First-principles data

* Sc$_2$BaS$_4$ [Cmcm, no. 63]: r2SCAN+rVV10 mass per unit volume 3.74 g/cm³, E$_{hull}$ (compound itself excluded from the hull) 36 meV/atom, cohesive energy per atom 5.59 eV per atom
* CrSiMo$_2$N$_4$ [P$\bar{6}$m2, no. 187], 1/1 superlattice: r2SCAN density of states N(E) averaged over approximately E$_F$ ± 0.4 eV 0.484 states/eV per atom
* Cs₇Na₅Ce₄F₂₄ (cesium sodium cerium fluoride) [P2₁, monoclinic]: r2SCAN+U mass per unit volume 4.42 g/cm³, E$_{hull}$ (compound itself excluded from the hull) 23 meV/atom
* Cu$_2$AgPt [I$\bar{4}$m2, no. 119]: PBEsol (remark: without LO-TO splitting) highest phonon wavenumber at q = 0 (without LO–TO splitting) 217 1/cm
* Mg2Si [Fm-3m], +3% uniaxial strain along [111]: PBEsol Voigt–Reuss–Hill shear modulus 44.55 GPa, Hill-averaged Young's modulus 103.8 GPa, elastic strain energy 6.049 meV/atom, stress along the uniaxial loading direction (positive for tension) 2.989 GPa, VRH Poisson's ratio 0.165, longitudinal sound velocity v$_l$ (polycrystalline) 7.498 km/s [expt.: unstrained Mg2Si (Fm-3m): shear modulus = 47.6 GPa (single crystal, isotropic average of measured single-crystal elastic constants), Young's modulus = 117 GPa, Poisson's ratio = 0.18]
* mercury difluoride [P4/mmm, no. 123]: r2SCAN mass per unit volume 9.05 g/cm³, E$_{hull}$ (compound itself excluded from the hull) 56 meV/atom, cohesive energy per atom 2.30 eV per atom [expt.: HgF2 (Fm-3m): cohesive energy = 2.25 eV per atom (heats of formation)]
* Ga$_2$IrRh [Fm$\bar{3}$m, no. 225]: PBEsol ρ(300 K) for 8 nm × 8 nm wire 38.9 micro-ohm cm
* Cd$_2$SbPS$_6$, neutral vacancy on the S sublattice (V$_{S}$) (3-fold site) in a sheet, 30-atom simulation cell: HSE06 (remark: doubtful) valence band maximum below the vacuum level 6.60 eV
* La$_8$O$_8$Te$_3$Se [P4/mmm, no. 123]: r2SCAN net magnetic moment μ 0.00 μB/atom
* wurtzite indium monoarsenide: HSE06 calculated VBM–CBM gap 0.51 eV [expt.: InAs (wurtzite, P63mc): band gap = 0.44 eV (nanostructure, 300 K, polarized photocurrent spectroscopy)]
* In$_2$CuRh [P4/mmm, no. 123]: PBEsol volume 16.3 A^3/atom
* TaNaN$_2$ [R$\bar{3}$m, no. 166]: r2SCAN+rVV10 with independent particles and HSE06's gap, at 589 nm birefringence at 589 nm (if below the direct band gap) 0.761, refractive index at 589 nm (for photon energies below the direct gap) 2.97
* Cu$_4$Dy$_4$K$_2$S$_9$ [C2/m, no. 12]: PBE mass per unit volume 5.16 g/cm³, E$_{hull}$ (compound itself excluded from the hull) -1 meV/atom
* barium diazide [P2$_1$/m, no. 11]: r2SCAN mass per unit volume 3.23 g/cm³, cohesive energy per atom 4.63 eV per atom [expt.: density = 3.22 g/cm³]
* tetragonal rutile tin(IV) oxide, -2% isotropic strain within the (001) plane: MACE-MPA-0+D3(BJ) (machine-learned potential) lowest zone-centre optic mode frequency (negative when imaginary) 74.03 1/cm
* TaSb2 [I4/mcm]: LDA E$_{form}$ -0.12 eV per atom
* SrBrCl [Pnma, no. 62]: HSE06 calculated VBM–CBM gap 5.88 eV
* LaMg2 [P63/mmc]: r2SCAN E$_{form}$ -0.14 eV per atom
* AlMg$_2$LiNa$_4$F$_{12}$ [R3, no. 146]: r2SCAN E$_{form}$ -3.45 eV per atom
* Sn$_3$SSe$_5$ [Cm, no. 8], freestanding sheet, 1L: PBE+D3(BJ) cleaving energy 0.35 J m⁻²
* C15 Ni$_2$Ca [Fd$\bar{3}$m, no. 227]: vdW-DF-C09 volume 14.7 A^3/atom
* Ga$_3$Y$_5$ [P6$_3$/mcm, no. 193]: r2SCAN E$_{form}$ -0.58 eV per atom
* AgNH$_3$Br [P2$_1$/m, no. 11]: r2SCAN+D4 net magnetic moment μ 0.00 μB/atom
* zinc-blende ZnS [F$\bar{4}$3m, no. 216], uniaxially strained by +1% along [110]: PBE+D3 calculated smallest direct gap 2.381 eV [expt.: unstrained ZnS (sphalerite, F-43m): band gap = 3.6 eV]